Values from experiment

- BaFeO3 (cubic perovskite, Pm-3m, 5 atoms per cell, powder): cell volume (lab-measured) 62.57 Å³
- Dy2O3 (D5_3 (bixbyite type), Ia-3, 80 atoms per cell): cell volume (lab-measured) 1201 Å³
- GdNi (Cmcm, 8 atoms per cell, diffraction): cell volume (lab-measured) 164.9 Å³
- YbRe2 (MgZn2 type (C14), P63/mmc, Z = 4): cell volume (lab-measured) 214.5 Å³
- TmCrO3 (Pnma, 20 atoms per cell, powder, 295 K, X-ray Rietveld): cell volume (lab-measured) 215.7 Å³
- Li3CuO3 (Li3AuO3 type, P42/mnm, 28 atoms per cell, powder, X-ray diffraction): cell volume (lab-measured) 271.6 Å³
- AlPt5P (tetragonal 1-5-1 layered structure, P4/mmm, Z = 1, 300 K, synchrotron powder XRD): cell volume (lab-measured) 103.4 Å³
- GeI4 (Pa-3, Z = 8, diffraction): cell volume (lab-measured) 1681 Å³
- PtBi2 (cubic beta phase, Pa-3, 12 atoms per cell, single crystal, X-ray diffraction): cell volume (lab-measured) 300.2 Å³
- C2H5ON6 (Cc, Z = 8, 296 K, diffraction): cell volume (lab-measured) 1066 Å³
- H8C6NClO (P21/c, Z = 4, 173 K, diffraction): cell volume (lab-measured) 669.8 Å³
- CaCN2 (R-3m, hexagonal axes, Z = 3, diffraction): cell volume (lab-measured) 175.2 Å³
- C10H7ClN2O2 (P21, Z = 2, 296 K, diffraction): cell volume (lab-measured) 475.2 Å³
- RbTiPO5 (Pna21, 64 atoms per cell, 293 K, diffraction): cell volume (lab-measured) 890.3 Å³
- UNi2 (C14, P63/mmc, Z = 4, X-ray diffraction): cell volume (lab-measured) 176.2 Å³
- FeTe2 (Pnnm, Z = 2, diffraction): cell volume (lab-measured) 128.7 Å³
- U3Sb4 (Th3P4 type, I-43d, 28 atoms per cell): cell volume (lab-measured) 756.6 Å³
- GeH8C4Cl2O2 (C2/c, Z = 4, 173 K, diffraction): cell volume (lab-measured) 772.6 Å³
- POF2Cl (Pnma, 40 atoms per cell, 120 K, X-ray diffraction): cell volume (lab-measured) 734.9 Å³
- NiSe2 (Pa-3, 12 atoms per cell, diffraction): cell volume (lab-measured) 211.8 Å³
- NbS2 (2H, P63/mmc, 6 atoms per cell): cell volume (lab-measured) 112.8 Å³
- NiF2 (rutile, P42/mnm, 6 atoms per cell): cell volume (lab-measured) 66.6 Å³
- C2H5O4N8 (P-1, Z = 2, 173 K, diffraction): cell volume (lab-measured) 365.8 Å³
- CsB9O14 (P2221, Z = 4, diffraction): cell volume (lab-measured) 1205 Å³